Calculated properties

Crystal & Symmetry & System & Functional & Remark & Calculated E$_{g}$ [eV] & expt. \\
\hline
rhombohedral PbInAsSe & R3m, no. 160 & - & r2SCAN meta-GGA & - & 0.56 & - \\
monoclinic Li$_{5}$Mn$_{5}$O$_{12}$ & C2/m, no. 12 & - & HSE06 hybrid DFT & - & 2.22 & - \\
trigonal CdHg$_{3}$Zn$_{4}$Se$_{8}$ & P3m1, no. 156 & - & B1WC & - & 0.66 & - \\
NbCo4Al & F-43m & +0.75% uniaxial strain along [001] & r2SCAN meta-GGA & - & 0.00 & - \\
Na2SbAsSe4 & P-1 & - & DD-r2SCANH with spin-orbit coupling & - & 1.29 & - \\
tetragonal Be$_{2}$SiC$_{2}$ & P$\bar{4}$m2, no. 115 & - & HSE06 hybrid DFT & - & 1.54 & - \\
monoclinic Mn$_{3}$SnO$_{6}$ & Pc, no. 7 & - & r2SCAN+U & - & 0.87 & - \\
BaLaAuO3 & Cmcm & - & r2SCAN meta-GGA & - & 2.69 & - \\
orthorhombic LaOSe & Cmce, no. 64 & - & r2SCAN meta-GGA & - & 0.92 & - \\
BaCaZnSn & F-43m & - & HSE06 hybrid DFT & - & 0.28 & - \\
rhombohedral SrIn & R$\bar{3}$m, no. 166 & optimized from the CuPt prototype & HSE12s & - & 0.00 & - \\
orthorhombic RbCuZrSe$_{3}$ & Cmcm, no. 63 & r2SCAN+rVV10 optimized structure & HSE06 hybrid DFT & - & 1.00 & band gap 0.95 eV (diffuse reflectance) \\
orthorhombic La$_{3}$BiO$_{4}$Cl$_{4}$ & Amm2, no. 38 & - & r2SCAN meta-GGA & - & 4.34 & - \\
orthorhombic Cs$_{3}$U$_{2}$O$_{7}$ & Cmcm, no. 63 & - & r2SCAN+U & - & 1.51 & - \\
Cd2Sb2AsI & C2/c & - & DD-RSH-CAM with spin-orbit coupling & - & 1.11 & - \\
triclinic C$_{11}$H$_{11}$N$_{5}$O$_{5}$ & P$\bar{1}$, no. 2 & - & HSE06 hybrid DFT & - & 2.15 & - \\
Al3P2As & C2/m & C2/m order & DFT-LDA & - & 0.00 & - \\
orthorhombic Ag$_{2}$SnPbTe$_{4}$ & Fmm2, no. 42 & - & DFT (PBEsol) & - & 0.16 & - \\
Ni8Li3Cu & P-3m1 & - & r2SCAN meta-GGA & - & 0.00 & - \\
trigonal GaAl$_{2}$PN$_{2}$ & P3m1, no. 156 & - & HSE06 hybrid DFT & - & 0.00 & - \\
monoclinic KSrTiBr$_{6}$ & Cc, no. 9 & - & r2SCAN+U+rVV10 & - & 1.71 & - \\
rhombohedral ordered Cs$_{0.25}$Rb$_{0.75}$Au & R$\bar{3}$m, no. 166 & - & HSE06 hybrid DFT & - & 0.55 & - \\
tetragonal TaMo$_{3}$Ru$_{10}$Co$_{2}$ & I4/mmm, no. 139 & - & r2SCAN meta-GGA & - & 0.00 & - \\
trigonal SrTiIrO$_{6}$ & P312, no. 149 & - & HSE06 hybrid DFT & - & 2.10 & - \\
brookite TiO2 & Pbca & - & DFT-LDA & - & 2.18 & band gap 3.0 eV (brookite) \\
tetragonal Pr$_{2}$BiN & P4/nmm, no. 129 & - & HSE06 hybrid DFT & 4f levels left out & 0.00 & - \\
anti-CdI2-type Ti2O & P-3m1 & +1.5% shear strain between [11-20] and [1-100] & BEEF-vdW & - & 0.00 & - \\
orthorhombic BaAlSn & Pnma, no. 62 & - & r2SCAN meta-GGA & - & 0.00 & - \\
tetragonal CaCoNiPb$_{2}$ & P4$_{2}$/mmc, no. 131 & - & vdW-DF-C09 & - & 0.00 & - \\
SbAsSe3 & P21/m & - & HSE06 hybrid DFT & - & 0.57 & - \\
orthorhombic SmCoSi$_{2}$ & Cmcm, no. 63 & - & r2SCAN meta-GGA & 4f levels left out & 0.00 & - \\
monoclinic CaPmCuSe$_{3}$ & P2$_{1}$/m, no. 11 & - & HSE06 hybrid DFT & 4f levels left out & 1.27 & - \\